Computed values

* AuIrSe2 (R-3m): PBEsol (remark: without LO-TO splitting) top zone-centre optical mode 280 1/cm
* rock-salt InAs, +2% biaxial strain parallel to (001): HISS (remark: without LO-TO splitting) top zone-centre optical mode 132 1/cm; vs measured: unstrained InAs (F-43m): highest zone-centre phonon 221.8 cm⁻¹ (polycrystal, 295 K, micro-Raman)
* rhombohedral Sb3Se2 (R-3m), under biaxial strain of -3.6% in the (0001) plane, other dimensions fixed: SevenNet-l3i5 (machine-learned potential) (remark: without LO-TO splitting) top zone-centre optical mode 175 1/cm
* rhombohedral NiCoSe2 (R-3m): PBEsol (remark: without LO-TO splitting) top zone-centre optical mode 319 1/cm
* tetragonal Cu2CdPbS4 (I-42m): LDA (remark: without LO-TO splitting) top zone-centre optical mode 312 1/cm
* tetragonal LuPt2Si2 (P4/nmm): r2SCAN (remark: without LO-TO splitting) top zone-centre optical mode 412 1/cm
* tetragonal Ir3In (I4/mmm): PBEsol (remark: without LO-TO splitting) top zone-centre optical mode 213 1/cm
* trigonal CsZnBiBr6 (P312): SOGGA (remark: without LO-TO splitting) top zone-centre optical mode 173 1/cm
* AuInSb2 (P4/mmm): PET-OMat-S (machine-learned potential) (remark: without LO-TO splitting) top zone-centre optical mode 111 1/cm
* B2 IrAl (Pm-3m), at 4 GPa: PBEsol (remark: without LO-TO splitting) top zone-centre optical mode 303 1/cm
* tetragonal CaIn2Ga2 (I4/mmm): PET-OMat-S (machine-learned potential) (remark: without LO-TO splitting) top zone-centre optical mode 224 1/cm
* tetragonal LaMnFeGe2 (I-4m2), in the LaMnFeSi2 lattice: PBEsol (remark: without LO-TO splitting) top zone-centre optical mode 318 1/cm
* trigonal NbTi3Sb2P2 (P3m1): r2SCAN (remark: without LO-TO splitting) top zone-centre optical mode 413 1/cm
* monoclinic LiBi4Ta3O14 (C2/c): MACE-MPA-0 (machine-learned potential) (remark: without LO-TO splitting) top zone-centre optical mode 836 1/cm
* tetragonal PtSe (P42/mmc): PET-OMAD-S (machine-learned potential) (remark: without LO-TO splitting) top zone-centre optical mode 279 1/cm
* cubic TiMo15 (Pm-3m): PBEsol (remark: without LO-TO splitting) top zone-centre optical mode 294 1/cm